Computed values

| formula | symmetry | case | experiment | functional | remark | result |
|---|---|---|---|---|---|---|
| BaZrO₃ | I4/mcm | - | - | r2SCAN | - | magnetic moment 0.00 μB per atom |
| Ba2Ge | Pnma | - | - | r²SCAN + SOC | The undoped crystal's own electrons and holes change the coefficient by 10 μV/K or more up to 10¹⁸ per cm³ at 300 K, up to 10¹⁹ at 600 K and up to 10²⁰ at 900 K, and the second set's often at heavier doping and lower temperature too. Those values, of which some even have their sign reversed, hang on the gap, and on giving electrons and holes the same relaxation time. r2SCAN usually makes a gap too narrow. HSE06 gives these bands a gap of 0.33 eV | a-axis electrical conductivity per relaxation time σ/τ of the undoped material at room temperature 0.025 ×10¹⁸ per Ω m s; a-axis electrical conductivity per relaxation time σ/τ of the undoped material at 600 K 0.38 ×10¹⁸ per Ω m s; a-axis electrical conductivity per relaxation time σ/τ of the undoped material at 900 K 1.3 ×10¹⁸ per Ω m s; σb/τ (undoped, 300 K) 0.053 ×10¹⁸ per Ω m s; σb/τ (undoped, 600 K) 0.78 ×10¹⁸ per Ω m s; σb/τ (undoped, 900 K) 2.4 ×10¹⁸ per Ω m s |
| Hg₃BeS₄ | I4̄2m | holes in the valence band | - | r²SCAN + SOC | The undoped crystal's own electrons and holes change the coefficient by 10 μV/K or more up to 10¹⁸ per cm³ at 900 K, and the second set's often at heavier doping and lower temperature too. Those values hang on the gap, and on giving electrons and holes the same relaxation time. r2SCAN usually makes a gap too narrow. HSE06 gives these bands a gap of 1.38 eV | Seebeck coefficient at room temperature and a carrier concentration of 1e+18 cm⁻³ 552 uV/K; Seebeck coefficient at room temperature and a carrier concentration of 1e+19 cm⁻³ 357 uV/K; Seebeck coefficient at room temperature and a carrier concentration of 1e+20 cm⁻³ 187 uV/K; Seebeck coefficient at room temperature and a carrier concentration of 1e+21 cm⁻³ 82 uV/K |
| Eu₄PdPt₃ | Pmm2 | - | - | r2SCAN | - | Vzz at the Pd nucleus 6.50 ×10²¹ V/m²; ηQ(Pd) 0.20; Pd quadrupolar coupling magnitude 104 MHz; highest pure quadrupole resonance frequency of palladium 30.9 MHz |
| Sr₅CaAl₂O₈F₂ | Fmm2 | point defect Mg_Al, at the allowed chemical potentials that minimize its formation energy | - | r²SCAN with HSE06 band edges | further charges may be stable | formation energy E_f of the defect with charge 0 for a Fermi level at the top of the valence band 1.77 eV; formation energy E_f of the defect with charge -1 for a Fermi level at the top of the valence band 3.19 eV |
| amorphous tantalum niobium yttrium oxide (Ta₀.₆Nb₀.₃Y₀.₁O₂.₄) | - | - | - | r²SCAN+rVV10 | a learned potential made the glass; this method failed its lab check; its conductivities tend to be low | κAF at 600 K 0.784 W m⁻¹ K⁻¹ |
| Ag₂Ga₂TeS₃ | C2 | - | - | r²SCAN + SOC | - | intrinsic thermopower at 900 K with a scattering rate proportional to the density of states -692 uV/K |
| orthorhombic Ru₂Si₃ | - | point defect P_Si, position 8d, fractional coordinates 0.07, 0.21, 0.94, growth limit with the lowest E_form for this defect | - | r²SCAN with HSE06 band edges | further charges may be stable | formation energy E_f of the defect with charge +1 for a Fermi level at the top of the valence band -0.14 eV; formation energy E_f of the defect with charge 0 for a Fermi level at the top of the valence band 0.94 eV |
| CaIn₄Sb₂ | R3̄m | - | - | PET-OMAD-S (machine-learned potential) | - | heat of formation -0.18 eV atom⁻¹ |
| Al₃Si₄Sb₃ | P3 | - | - | r²SCAN+rVV10 | - | heat of formation -0.09 eV atom⁻¹ |
| KAlO₂ (011) surface | Pbca | - | - | r²SCAN+rVV10 | - | surface ionization energy 3.22 eV |
| Au₃SnBi₂ | Cmcm | - | - | r²SCAN+rVV10 | - | modulus of rigidity 20.4 GPa; E 57.0 GPa; Poisson coefficient 0.40; density ρ 12.8 g/cm^3; bulk modulus −V(∂P/∂V) 90.9 GPa; universal elastic anisotropy index 1.3 |
| α-SnO | P4/nmm | K on Sn's site next to K on Sn's site | - | r2SCAN | - | relative energy of the most stable configuration found at 4.94 Å separation (q = -2, closest pair set to zero) -0.04 eV |
| BiIn3Te6 | P21/m | - | - | r²SCAN+rVV10 | - | stiffness matrix element C46 5.1 GPa |
| Fe₂Pt₂PdNi (010) surface | Cm | film 5.7 angstroms in thickness | - | HSE12 | - | magnetic moment 1.48 μB per atom |
| CaSc2Te4 | P2/m | holes | - | HSE06 + SOC | - | Seebeck coefficient at room temperature and a carrier concentration of 1e+18 cm⁻³ 334 uV/K; Seebeck coefficient at room temperature and a carrier concentration of 1e+19 cm⁻³ 155 uV/K; Seebeck coefficient at room temperature and a carrier concentration of 1e+20 cm⁻³ 56 uV/K |
| 211 MAX phase Ta₂AlC | - | - | - | the Boltzmann equation for a metal (r²SCAN, scaled by Ziman's formula, with PBEsol's spin-orbit correction) | - | Ziman resistivity ρe-ph at T = 77 K (r²SCAN plus SOC correction, if any) 2.11 μΩ cm |
| FeAl₂O₄ | I4₁/amd | - | - | r²SCAN+U and HSE06 | - | frequency of the most intense IR-active phonon 463 1/cm; IR intensity of the most intense mode 2120 km/mol; IR intensity summed over all modes 5507 km/mol; max. polar LO freq. 823 1/cm |
| RuTiTaO₆ | P4₂nm | (001)-plane biaxial strain: -1.5%, cell clamped out of plane | - | BEEF-vdW | - | magnetic moment 0.11 μB per atom |
| K₂Cr₂USe₆ | C2/m | - | - | HSE06 | - | calculated minimum direct band gap 1.80 eV |
| BaTe₃O₈ | C2/c | CB electrons | - | r²SCAN + SOC | - | Seebeck coefficient at room temperature and a carrier concentration of 1e+18 cm⁻³ -545 uV/K; Seebeck coefficient at room temperature and a carrier concentration of 1e+19 cm⁻³ -354 uV/K; Seebeck coefficient at room temperature and a carrier concentration of 1e+20 cm⁻³ -194 uV/K; Seebeck coefficient at room temperature and a carrier concentration of 1e+21 cm⁻³ -55 uV/K |
| FeSn₄ | P4/mmm | - | - | r²SCAN + SOC | - | orbital moment μL of Fe for spins parallel to the c axis 0.077 μ_B; orbital contribution to the Fe magnetic moment with spins oriented along the a axis 0.081 μ_B |
| 2-MnP₄ | - | - | volume = 14.61 Å³/atom (diffraction) | rev-vdW-DF2 | - | volume per atom 14.6 Å^3/atom |
| EuAuCd | Pnma | - | - | r2SCAN | - | L* value 80; CIELAB a* 0.00; CIE b* 4; C* (CIELAB color) 4 |